In the lab, Ca2SiO4 (Pnma) shows a volume of 14.02 Å³/atom (diffraction).
Q: What does r2SCAN meta-GGA give for alpha′H-Ca<sub>2</sub>SiO<sub>4</sub> (Pnma, #62)?
A: The V/N is 13.0 A^3/atom.